We ran EAM (force field) on CoAgAl3 (P3m1) (remark: without LO-TO splitting) and found that its highest Γ-point phonon frequency is 308 1/cm.
We ran WC on 2H-elemental silicon (at 2 GPa) and found that its calculated band gap Eg is 0.30 eV. In experiments on Si (4-layer polytype, P63/mmc) at ambient pressure, the band gap is 1.2 eV (optical transmission).
We ran DFT (PBEsol) on luzonite-type InGa3P4 and found that its hardness (Vickers, empirical estimate) is 6.947 GPa, its polycrystalline longitudinal elastic wave velocity vl is 5.685 km s⁻¹, its speed of sound (shear waves, polycrystal) is 3.249 km s⁻¹ and its Debye temperature derived from elastic moduli is 387.6 K.
When 4H-germanium is calculated with PET-OMAD-S (machine-learned potential), the incompressibility is 62 GPa. In the lab, Ge (Fd-3m) shows a bulk modulus of 74.9 GPa (298 K).
When V2Mn2FeB2 (Pmmn) is calculated with DFT (r2SCAN), the maximum atomic magnetic moment μ_max is 3.54 μB, the saturation magnetization is 0.00 T and the magnitude of the spin polarization at the Fermi level is 0.0 %.
When alpha-titanium (-3.6% biaxial strain in the (0001) plane) is calculated with PET-OMAD-S (machine-learned potential), the min. optical phonon freq. at Γ (imag. as negative) is 92.02 1/cm.
We ran DFT (r2SCAN) on zinc-blende aluminium arsenide (F-43m) and found that its electron effective mass is 0.31 m_0. Experiment gives it an electron mass of 0.71 m_e (zinc blende, density-of-states).
We ran RPBE on the (110) surface of Np2NiC2 (I4/mmm) (remark: on (110), nearest to C and Np) and found that its DFT-RPBE energy of side-by-side N2 dissociation products is -1.41 eV.
When LuIr2BeB (I4mm) is calculated with DFT (r2SCAN), the E_hull (compound itself excluded from the hull) is -9 meV per atom and the Fermi-level density of states is 0.12 per eV per atom.
When HfNbC2 (R-3m) (on the lattice of HfZrC2) is calculated with PBE+SOC, the N(E) within ~0.2 eV of EF is 0.343 states/eV per atom and the average Fermi velocity is 6.009 10⁵ m/s.
We ran PET-OMat-S (machine-learned potential) on Na3As-type trilithium phosphide (-2% biaxial strain in the (0001) plane) and found that its min. optical phonon freq. at Γ (imag. as negative) is 131.0 1/cm.
When Cs2AuInBr6 (Fm-3m) is calculated with r2SCAN+rVV10, the calculated band gap Eg is 0.00 eV.